Simulation summary

compound, symmetry, functional, result
Nb3In, No. 223, PBE, density 8.66 g/cm³; energy above competing phases 22 meV/atom; cohesive energy 5.80 eV/atom; states at Fermi level 1.77 per eV per atom
Sr-åkermanite (distrontium magnesium disilicate), No. 113, an estimate of Ce³⁺'s light (PBEsol ΔSCF and a learned potential's force constants), estimated Stokes shift of Ce³⁺ 0.20 eV; estimated width of each of Ce³⁺'s two emission bands at 300 K 181 meV